Measured properties

## Na4OI2 (anti-K2NiF4 type, I4/mmm, 14 atoms per cell)
Lab-measured results
cell volume: 345.4 Å³, or 24.67 Å³ per atom

## Ti9Fe2Ru18B8 (P4/mbm, 74 atoms per cell, 298 K)
Lab-measured results
cell volume: 911.5 Å³, or 12.32 Å³ per atom

## Zn2TiO4 (P4322, 28 atoms per cell, powder XRD)
Lab-measured results
cell volume: 303.7 Å³, or 10.84 Å³ per atom

## PrCd2 (P6/mmm, Z = 1, single crystal, single-crystal X-ray diffraction)
Lab-measured results
cell volume: 76.1 Å³, or 25.37 Å³ per atom

## AlAgO2 (Pna21, Z = 4, diffraction)
Lab-measured results
cell volume: 203.8 Å³, or 12.73 Å³ per atom

## LiYbO2 (I41/amd, Z = 4, single crystal, diffraction)
Lab-measured results
cell volume: 193.7 Å³, or 12.11 Å³ per atom

## CuNiSbS3 (P212121, Z = 4, X-ray diffraction)
Lab-measured results
cell volume: 454.9 Å³, or 18.95 Å³ per atom

## Fe2H4O2F5 (Imma, 52 atoms per cell, diffraction)
Lab-measured results
cell volume: 539.4 Å³, or 10.37 Å³ per atom

## LaNiAs (P63/mmc, Z = 4, X-ray diffraction)
Lab-measured results
cell volume: 245.4 Å³, or 20.45 Å³ per atom

## Cs2WCl6 (Fm-3m, 36 atoms per cell, synchrotron powder X-ray diffraction)
Lab-measured results
cell volume: 1101 Å³, or 30.58 Å³ per atom

## ThSe (Fm-3m, 8 atoms per cell, X-ray diffraction)
Lab-measured results
cell volume: 204.3 Å³, or 25.54 Å³ per atom

## YMn2Si2 (ThCr2Si2 type, I4/mmm, Z = 2, powder, X-ray diffraction)
Lab-measured results
cell volume: 160.8 Å³, or 16.08 Å³ per atom